[r2SCAN meta-GGA] spinel CuInSnS₄ (Imma): volume per atom = 21 Å^3/atom
[r2SCAN+rVV10] NaAg4Br6 (Amm2): volume per atom = 25 Å^3/atom
[DFT (PBEsol)] Sr2RuGa (R3m), at 3 GPa: volume per atom = 29 Å^3/atom
[r2SCAN meta-GGA] Pd₅AgTe (P4/mmm): volume per atom = 17 Å^3/atom
[SevenNet-0 (machine-learned potential)] SrYSn4 (I-4m2) (remark: doubtful: it relaxed to a cell whose proportions differ from the given one's by over 8%): volume per atom = 31 Å^3/atom
[HSE06 hybrid DFT] Y₄FeRuNi₂ (I4/mmm): volume per atom = 19 Å^3/atom
[r2SCAN meta-GGA] Mn₂FeS₄ (Imma): volume per atom = 19 Å^3/atom
[r2SCAN+U] MnSnF₆ (R-3): volume per atom = 14 Å^3/atom; vs measured: volume 14.93 Å³/atom (diffraction)
[r2SCAN meta-GGA] BiRuO₄ (Pc): volume per atom = 13 Å^3/atom
[RPBE] Fe2As (P4/nmm): volume per atom = 14 Å^3/atom; vs measured: volume 13.10 Å³/atom (diffraction)
[r2SCAN meta-GGA] Th₂Ru₁₂P₇ (P-6): volume per atom = 15 Å^3/atom
[r2SCAN+rVV10] C₄HCl₂NO₂ (P2₁/c): volume per atom = 14 Å^3/atom; vs measured: volume 14.92 Å³/atom (298 K, diffraction)
[LAK] YGaH₆ (Fm-3m): volume per atom = 14 Å^3/atom
[HSE06+D3] SrPtI₆ (R-3m): volume per atom = 43 Å^3/atom
[r2SCAN meta-GGA] Sc₂NiPtGa₄ (Amm2): volume per atom = 16 Å^3/atom
[r2SCAN+U] Na₅Fe₃F₁₄ (P2₁/c): volume per atom = 13 Å^3/atom; vs measured: volume 12.89 Å³/atom (293 K, diffraction)
[HSE06 hybrid DFT] PdTe₅ (P2/m): volume per atom = 29 Å^3/atom
[r2SCAN+rVV10] Ba₂PdBi₂ (C2/m): volume per atom = 33 Å^3/atom
[r2SCANh] SrNb₂O₄ (Pbcm): volume per atom = 13 Å^3/atom
[r2SCAN+rVV10] C₁₈H₄₈GeSi₄ (R3): volume per atom = 9 Å^3/atom
[DFT (PBEsol)] MoNiGe₂ (P4mm): volume per atom = 15 Å^3/atom
[r2SCAN meta-GGA] SrRhSn (P4/nmm): volume per atom = 26 Å^3/atom
[AM05] Pt2CdGa (P4/mmm): volume per atom = 16 Å^3/atom
[DFT (PBEsol)] PdNi₃Ge₂ (P4mm): volume per atom = 13 Å^3/atom